Computed values

r2SCAN+rVV10 predicts that chalcopyrite zinc silicon phosphide(110) surface in I-42d has a surface EA (semi-local DFT) of 4.14 eV and a surface ionization potential (semilocal DFT) of 5.63 eV.
GFN1-xTB (tight binding) predicts that Nb substituting for Mo (site 1 of 2) in WTiMo2S8 in P3m1 (1 in 6) (remark: doubtful: it relaxed to a cell whose proportions differ from the given one's by over 8%) has a density of electronic states g(E) within roughly 0.4 eV on either side of the Fermi level of 0.396 states/eV per atom.
vdW-DF-cx predicts that a (100) thin film of Zn<sub>2</sub>Rh<sub>2</sub>Mg (roughly 14 angstroms thick, using the ordered phase's crystallographic axes, outermost zinc atoms replaced by aluminum) has an electron work function of 4.06 eV.
r2SCAN predicts that In<sub>8</sub>RuLa<sub>2</sub> in P4/mmm has an indium 5s occupation number per atom of 1.1, a centre of gravity of the occupied In 5s states with respect to the Fermi energy of -5.33 eV, an indium 5p occupation number per atom of 1.8 and a centre of gravity of the occupied In 5p states with respect to the Fermi energy of -2.68 eV.
r2SCAN predicts that Li3TaO4 in C2/m (at 300 K) has a median v<sub>g</sub> of heat-carrying phonons along the direction of lowest κ of 2.3 km/s and a median lifetime of phonons carrying heat along the worst-conducting direction of 3.9 ps.
r2SCAN+rVV10 predicts that MoW<sub>3</sub>Te<sub>6</sub>Se<sub>2</sub> in P-6m2 (at T = 300 K) has a lattice thermal conductivity (k<sub>L</sub>) of 22 W m-1 K-1, an isotopically pure lattice thermal conductivity of 23 W m-1 K-1, a κ<sub>L</sub> at 100 nm grain size of 9.7 W m-1 K-1, a lattice thermal diffusivity α<sub>L</sub> of 14 mm²/s, a volumetric specific heat at constant volume of 1.61 MJ/(m³ K) and an anharmonic linewidth/frequency (heat-capacity-weighted, %) of 0.33.
r2SCAN+rVV10 predicts that SnNaKBr<sub>6</sub> in P-31c has an E<sub>form</sub> of -1.25 eV/atom.
r2SCAN + SOC gives Ba3AsN in C2/m an intrinsic conductivity per unit relaxation time (σ/τ) along the best-conducting principal axis at T = 600 K of 3.7e-05 ×10¹⁸ per Ω m s, an intrinsic conductivity per unit relaxation time (σ/τ) along the best-conducting principal axis at T = 900 K of 0.0035 ×10¹⁸ per Ω m s, an undoped electrical conductivity normalised by relaxation time τ (second principal axis, 600 K) of 3.6e-05 ×10¹⁸ per Ω m s, an undoped electrical conductivity normalised by relaxation time τ (second principal axis, 900 K) of 0.0035 ×10¹⁸ per Ω m s, a lowest principal conductivity over scattering time at 600 K without doping of 2.2e-05 ×10¹⁸ per Ω m s and a lowest principal conductivity over scattering time at 900 K without doping of 0.0022 ×10¹⁸ per Ω m s.
PBEsol predicts that Pt<sub>3</sub>Co(110) surface in Pmmm (8.8 Å thick film) has an electron work function of 5.57 eV.
r2SCAN+rVV10 gives Ta<sub>2</sub>Se<sub>9</sub> in P-1 an energy offset between the first and second valence bands of 0.03 eV.
r2SCAN gives Mo<sub>54</sub>C in P-4m2 (ISPIN = 1) a theoretical band-gap energy of 0.00 eV.
MACE-MPA-0 (a learned potential that was trained on PBE), at its own relaxed structure and not DFT's gives AlPd<sub>2</sub> in Pnma an E<sub>form</sub> of -0.83 eV/atom.
PET-OMat-S (machine-learned potential) gives Li2PtAl in F-43m a longitudinal acoustic velocity (polycrystalline average) of 4.333 km/s, a polycrystalline transverse sound velocity of 2.288 km/s and an elastic Debye temperature θ<sub>D</sub> of 317.4 K.
r2SCAN predicts that Pb3Zn3S2Se4 in Cm (on the lattice of Cd3Zn3S2Se4) has a theoretical smallest direct gap of 1.654 eV.
Experimentally, V2O3 (R-3c) has an ordered moment of 1.2 μB (for V). PBEsol predicts that rhombohedral vanadium(III) oxide has a density of electronic states g(E) within roughly 0.4 eV on either side of the Fermi level of 0.523 states/eV per atom, a spin polarisation of the electronic states near the Fermi level of 21.56 % and a largest atomic spin magnetic moment of 0.805 Bohr magnetons.
PBEsol predicts that Ba<sub>2</sub>Zn<sub>2</sub>SiPb in P-6m2 (+1.5% [1-100]/[11-20] shear strain) (remark: without LO-TO splitting) has a maximum zone-center phonon frequency (no LO-TO splitting) of 225 cm^-1.
r2SCAN gives FeGe<sub>2</sub> (iron digermanide) in P4<sub>2</sub>/mnm a bulk/shear modulus ratio of 1.48, a longitudinal wave velocity of 5.30 km/s, a transverse sound velocity of 3.16 km/s, a v<sub>m</sub> of 3.50 km/s, a T<sub>Debye</sub> of 408 K and a glass limit of κ<sub>lat</sub> of 0.99 W m-1 K-1.
r2SCAN+U+rVV10 shifted to the HSE06 gap gives Cs3MnI5 in I4/mcm a n(0) of 1.83, a high-frequency dielectric constant ε<sub>∞</sub> of 3.35, a 589 nm refractive index of 1.88, a static electronic birefringence of 0.004, an optical birefringence at 589 nm of 0.005 and an Abbe number (ν<sub>d</sub>) of 25.
HSE06 predicts that Zn<sub>2</sub>Mg<sub>2</sub>Se<sub>3</sub>Te in Cm has a theoretical band-gap energy of 1.19 eV.
r2SCAN+rVV10 predicts that ML WSSe (S side down) contacted by CoSi<sub>2</sub>(111) has an unrelaxed work of separation W<sub>sep</sub> of 0.375 J/m^2, a height of the monolayer above the substrate surface of 3.10 Å, a contact work function of 5.29 eV and a vacuum level change (sheet-covered minus bare surface) of -0.877 eV.
Measurements on Mn3B7O13Br (Pca21) find a volume of 9.70 Å³/atom (diffraction). r2SCAN+U predicts that cubic Mn<sub>3</sub>B<sub>7</sub>O<sub>13</sub>Br boracite has a volume per atom of 9.6 A^3/atom.
r2SCAN+rVV10 gives a film of hexagonal Ru(0001) on hexagonal Mg(0001) an ideal work of separation of 3.06 J/m^2, a shortest interatomic distance across the interface of 2.58 Å and a work function of Ru minus that of Mg of 1.23 eV.
r2SCAN with HSE06 band edges gives a F vacancy defect in apatite-type V<sub>3</sub>Ba<sub>5</sub>O<sub>12</sub>F (under the most favorable growth conditions for the defect) a defect formation energy at the valence band maximum (q = +1) of -3.99 eV, a defect formation energy at the valence band maximum (q = 0) of 0.56 eV and a defect formation energy at the valence band maximum (q = -1) of 5.65 eV.
r2SCAN gives Zn<sub>8</sub>Ba<sub>3</sub> in Immm a rigidity modulus of 7.7 GPa, an elastic modulus of 21.7 GPa, a Poisson ratio of 0.40, a density ρ of 5.57 g/cm3, a bulk modulus −V(∂P/∂V) of 37.2 GPa and a universal anisotropy index A^U of 5.0.